Calculated properties

We ran PET-OMat-S (machine-learned potential) on ZnHgSe2 (Pmc21) and found that its ΔHf is -0.44 eV per atom. We ran r2SCAN on CoMnTi2 (Fm-3m) and found that its ΔHf is -0.27 eV per atom. We ran r²SCAN+D3(BJ)-ATM on RbCsAuBi (Ama2) and found that its ΔHf is -0.52 eV per atom. When AlNi2Mn (P4/mmm) is calculated with PET-OMat-S (machine-learned potential), the ΔHf is -0.38 eV per atom. Experimentally, AlNi2Mn (alloy, Pm-3m) has a formation enthalpy of -128 kJ/mol (high-temperature direct reaction calorimetry).